Pd (Fm-3m), +2.4% uniaxial strain parallel to [110] / r2SCAN meta-GGA / intrinsic resistivity at 300 K 9.7 uOhm cm [experiment: unstrained Pd (fcc, Fm-3m): resistivity = 10.2 μΩ cm (298 K)]
TiNbGe (P-62m) / DFT (PBEsol) (remark: doubtful) / intrinsic resistivity at 300 K 117.7 uOhm cm
Ba2BiSb2 (Immm) / PBEsol + SOC / intrinsic resistivity at 300 K 100.0 uOhm cm
In3NiCu (P3m1), in the PdNiIn3 lattice / r2SCAN meta-GGA / intrinsic resistivity at 300 K 8.1 uOhm cm
AlGaNAs (R3m) / DFT (PBEsol) / intrinsic resistivity at 300 K 48.4 uOhm cm
Nb5B6 (Cmmm) / r2SCAN meta-GGA / intrinsic resistivity at 300 K 12.0 uOhm cm
L12 SnNi3 (Pm-3m) / PBEsol + SOC / intrinsic resistivity at 300 K 33.0 uOhm cm [experiment: SnNi3 (P63/mmc): resistivity = 6.5 μΩ cm (single crystal, 300 K, resistivity with current along c)]
V2Pt3Zn (P4/mmm) / DFT (PBEsol) / intrinsic resistivity at 300 K 15.8 uOhm cm